crystal & space group & system & functional & remark & static relative permittivity & measured \\
\hline
Na3Ir(NO2)6 & R-3m & - & r²SCAN & - & 5 & - \\
NiTi(PO4)2 & R3 & - & r2SCAN+U and HSE06 & - & 10 & - \\
ordered ZnSiP$_{1.5}$Sb$_{0.5}$ & C2 & - & r²SCAN & doubtful & 12 & - \\
Ba2Zr6BCl17 & I4/m & - & r2SCAN and r2SCAN+rVV10 & - & 9 & - \\
SrSnF6 & Fm-3m & - & LDA & - & 4 & - \\
ordered LiTa$_{0.125}$Nb$_{0.875}$O$_3$ & R3 & - & r²SCAN & - & 35 & - \\
NbN (niobium nitride) & I4$_1$md & +2.4% biaxial strain in the (001) plane, other dimensions held & PBEsol & doubtful & 31 & - \\
rhombohedral bismuth telluride & R$\bar{3}$m & - & B3LYP & it relaxed far from the starting structure & 144 & static permittivity = 360 (rhombohedral layered (tetradymite type), in the basal plane, earlier optical experiment quoted) \\
GaVF$_6$ & R$\bar{3}$ & - & r2SCAN+U and HSE06 & - & 6 & - \\
ordered Ba$_{0.5}$Ca$_{0.5}$Ag$_2$S$_2$ & C2/m & - & PBEsol & doubtful & 19 & - \\
Fr$_2$Ga$_2$P$_2$O & C2/m & - & PBEsol & doubtful & 13 & - \\
ordered Ta$_{0.5}$Nb$_{0.5}$AsO$_5$ & Amm2 & on the lattice of TaNbV2O10 & r²SCAN & - & 18 & - \\
Ca4N2ClI & R-3m & - & r2SCAN+D3(BJ)-ATM & - & 13 & - \\
Ca3GeO5 & P-43m & - & BLYP & - & 16 & - \\
MgGa$_2$S$_4$ (magnesium thiogallate) & C2/c & - & RPBE & - & 10 & - \\
orthorhombic iron disulfide & - & - & r²SCAN & - & 19 & FeS2 (Pa-3): static permittivity = 26.31 (infrared reflectivity oscillator fit) \\
Zn2SnS4 & I-42m & - & r²SCAN & - & 9 & - \\
NaAlH$_4$ (sodium alanate) & Cmcm & on the lattice of NaGaH4 & r2SCAN+D3(BJ) & - & 6 & - \\
Ba$_2$H$_3$Br & P$\bar{3}$m1 & on the lattice of Ba2H3I & LDA & - & 12 & - \\
Ag$_2$CuFeO$_4$ & P2/m & - & r2SCAN+U and HSE06 & - & 14 & - \\
Cs3Zr2I9 & P63/mmc & - & r2SCAN and r2SCAN+rVV10 & - & 8 & - \\
MgGa$_2$S$_2$Te$_2$ & C2 & - & PBEsol & - & 11 & - \\
ThTi$_2$O$_6$ (thorium titanate) & C2/c & - & r²SCAN & - & 34 & - \\
Y2Ag2TeSe3 & Cm & - & r²SCAN & doubtful & 18 & - \\